Q: What does PBEsol+DMFT at 600 K with a fixed double counting give for BeNi3Fe5Ti3Sc12 [R3m, rhombohedral] (double counting: fixed, bands: pbesol, kelvin: 600)?
A: The magnetic-ion character at the poorer band edge in DMFT, set to 0 if gapless or if a wide band determines the gap is 0.00 % and the electronic heat capacity coefficient by DMFT is 79 mJ/(mol K²).

Q: What does r²SCAN give for AlMgON [Pca21, orthorhombic]?
A: The constant-volume heat capacity (Cv, 50 K) is 2.8 J/(mol K), the constant-volume heat capacity (Cv, 100 K) is 16.0 J/(mol K), the constant-volume heat capacity (Cv, 200 K) is 46.0 J/(mol K), the constant-volume heat capacity (Cv, 298 K) is 66.0 J/(mol K), the constant-volume heat capacity (Cv, 600 K) is 88.8 J/(mol K) and the constant-volume heat capacity (Cv, 1000 K) is 95.6 J/(mol K).

Task: estimate the r²SCAN result for BaPt4Al6 [P-6m2].
Answer: energy above hull (E_hull) 47 meV atom⁻¹, cohesion energy 5.18 eV per atom, D(EF) 0.34 per eV per atom, bare Sommerfeld coefficient 8.8 mJ/(mol K²), ρ_calc 9.28 g/cm^3 and SOC-corrected formation energy -0.959 eV per atom

Task: estimate the PBEsol+DMFT result for a SnRuMg2(0001) slab [P63/mmc, hexagonal] (8.6 Å slab).
Answer: Sommerfeld coefficient γ 5.648 mJ/(mol K²)

Q: What does r²SCAN give for ordered CuSn0.5Si0.5As2 [I-4, tetragonal]?
A: The energy above hull (E_hull) is 46 meV atom⁻¹, the cohesion energy is 3.44 eV per atom, the D(EF) is 0.50 per eV per atom, the bare Sommerfeld coefficient is 4.72 mJ/(mol K²), the ρ_calc is 5.41 g/cm^3 and the SOC-corrected formation energy is -0.039 eV per atom.

Task: estimate the r²SCAN result for In3Pd12Sc [P4/mmm, tetragonal].
Answer: energy above hull (E_hull) 17 meV atom⁻¹, cohesion energy 4.35 eV per atom, D(EF) 0.70 per eV per atom, bare Sommerfeld coefficient 26.2 mJ/(mol K²) and ρ_calc 10.87 g/cm^3

Task: estimate the r²SCAN result for InRu5Zr4 [P4/mmm, tetragonal].
Answer: energy above hull (E_hull) 23 meV atom⁻¹, cohesion energy 6.29 eV per atom, D(EF) 0.22 per eV per atom, bare Sommerfeld coefficient 5.3 mJ/(mol K²) and ρ_calc 9.53 g/cm^3

Task: estimate the r²SCAN result for Cu2NiCa2 [Immm, orthorhombic].
Answer: energy above hull (E_hull) 28 meV atom⁻¹, cohesion energy 3.41 eV per atom, D(EF) 0.51 per eV per atom, bare Sommerfeld coefficient 6.00 mJ/(mol K²) and ρ_calc 4.62 g/cm^3

Task: estimate the PBEsol+DMFT result for PdCo3Ni2 [P-6m2, hexagonal] (-1.5% isotropic strain within the (11-20) plane).
Answer: Sommerfeld coefficient γ 152.04 mJ/(mol K²)

Task: estimate the PBEsol+DMFT result for nickel disulfide (NiS2) [P-3m1, trigonal].
Answer: Sommerfeld coefficient γ 3.171 mJ/(mol K²)

Task: estimate the r²SCAN result for MnLiTeO6 [P312, trigonal].
Answer: energy above hull (E_hull) 135 meV atom⁻¹, cohesion energy 4.10 eV per atom, D(EF) 0.43 per eV per atom, bare Sommerfeld coefficient 9.00 mJ/(mol K²), ρ_calc 4.86 g/cm^3 and SOC-corrected formation energy -1.409 eV per atom

Measurements on BaCu13 (Fm-3c) find a Sommerfeld coefficient of 27 mJ/(mol K²) (from the low-temperature heat capacity, on a single crystal).
Task: estimate the r²SCAN result for BaCu13 [Fm-3c].
Answer: energy above hull (E_hull) 0.0 meV atom⁻¹, cohesion energy 3.77 eV per atom, D(EF) 0.33 per eV per atom, bare Sommerfeld coefficient 10.8 mJ/(mol K²) and ρ_calc 8.19 g/cm^3

Task: estimate the r²SCAN result for Pd3Mn [I4/mmm, tetragonal].
Answer: energy above hull (E_hull) 15 meV atom⁻¹, cohesion energy 4.23 eV per atom, D(EF) 0.65 per eV per atom, bare Sommerfeld coefficient 6.08 mJ/(mol K²) and ρ_calc 10.41 g/cm^3

Q: What does r2SCAN+rVV10, harmonic give for TiOS [I4/m, tetragonal]?
A: The r2SCAN first phonon gap ω_top/ω_bottom (no gap = 1) is 1, the zero-point energy (r2SCAN) is 56.2 meV atom⁻¹ and the DFT (r2SCAN) vibrational entropy at T = 298 K is 63.9 J/(mol K).

Q: What does r²SCAN give for CuIr2Ni [C2/m, monoclinic]?
A: The energy above hull (E_hull) is 63 meV atom⁻¹, the cohesion energy is 5.65 eV per atom, the D(EF) is 1.03 per eV per atom, the bare Sommerfeld coefficient is 9.72 mJ/(mol K²), the ρ_calc is 16.29 g/cm^3 and the SOC-corrected formation energy is 0.037 eV per atom.

Task: estimate the PBEsol+DMFT result for the (11-20) surface of Co6Pd [R-3m] (3.8 Å film).
Answer: Sommerfeld coefficient γ 206.15 mJ/(mol K²)

Measurements on SnMn3 (P63/mmc) find a Sommerfeld coefficient of 32.48 mJ/(mol K²) (single crystal, fit over 2-15 K, low-temperature specific heat).
Task: estimate the r²SCAN result for Ni3Sn-type SnMn3.
Answer: energy above hull (E_hull) 17 meV atom⁻¹, cohesion energy 3.28 eV per atom, D(EF) 0.73 per eV per atom, bare Sommerfeld coefficient 6.84 mJ/(mol K²), ρ_calc 7.13 g/cm^3 and SOC-corrected formation energy -0.038 eV per atom

Q: What does r²SCAN give for Ga4NiMnSc2 [Amm2, orthorhombic]?
A: The energy above hull (E_hull) is 58 meV atom⁻¹, the cohesion energy is 3.97 eV per atom, the D(EF) is 0.31 per eV per atom, the bare Sommerfeld coefficient is 5.92 mJ/(mol K²) and the ρ_calc is 6.23 g/cm^3.

Task: estimate the r2SCAN+rVV10 result for UCe2Sr3P6 [C2/m, monoclinic].
Answer: energy above hull (E_hull) 0.0 meV atom⁻¹, cohesion energy 4.94 eV per atom, D(EF) 0.89 per eV per atom, bare Sommerfeld coefficient 25.1 mJ/(mol K²), ρ_calc 5.07 g/cm^3 and SOC-corrected formation energy -1.466 eV per atom

Task: estimate the r²SCAN result for CuSc2As [P21/m, monoclinic].
Answer: energy above hull (E_hull) 90 meV atom⁻¹, cohesion energy 4.55 eV per atom, D(EF) 0.76 per eV per atom, bare Sommerfeld coefficient 7.16 mJ/(mol K²) and ρ_calc 5.18 g/cm^3

Task: estimate the r²SCAN result for Al2Zn4Y3 [C2/m, monoclinic].
Answer: energy above hull (E_hull) 5 meV atom⁻¹, cohesion energy 3.32 eV per atom, D(EF) 0.60 per eV per atom, bare Sommerfeld coefficient 12.78 mJ/(mol K²) and ρ_calc 5.26 g/cm^3

Task: estimate the r²SCAN result for Ru6Ti5Zr [Immm, orthorhombic].
Answer: energy above hull (E_hull) 27 meV atom⁻¹, cohesion energy 6.37 eV per atom, D(EF) 0.21 per eV per atom, bare Sommerfeld coefficient 5.9 mJ/(mol K²) and ρ_calc 8.69 g/cm^3

Q: What does r²SCAN give for CuMo [P4/mmm, tetragonal]?
A: The lowest q = 0 optical phonon frequency ν_opt (minus sign if imaginary) is 158.8 cm-1, the orientation-averaged linear thermal expansion coefficient αL(300 K) is 9.258 ×10⁻⁶ K⁻¹, the Grüneisen γ(300 K) is 2.026, the Cp at 300 K is 48.66 J/(mol K) and the entropy at 298.15 K is 63.20 J/(mol K).

Q: What does r2SCAN+rVV10 give for Sn5GeTe7 [C2/m, monoclinic]?
A: The energy above hull (E_hull) is 38 meV atom⁻¹, the cohesion energy is 3.19 eV per atom, the D(EF) is 0.45 per eV per atom, the bare Sommerfeld coefficient is 13.9 mJ/(mol K²), the ρ_calc is 6.31 g/cm^3 and the SOC-corrected formation energy is -0.191 eV per atom.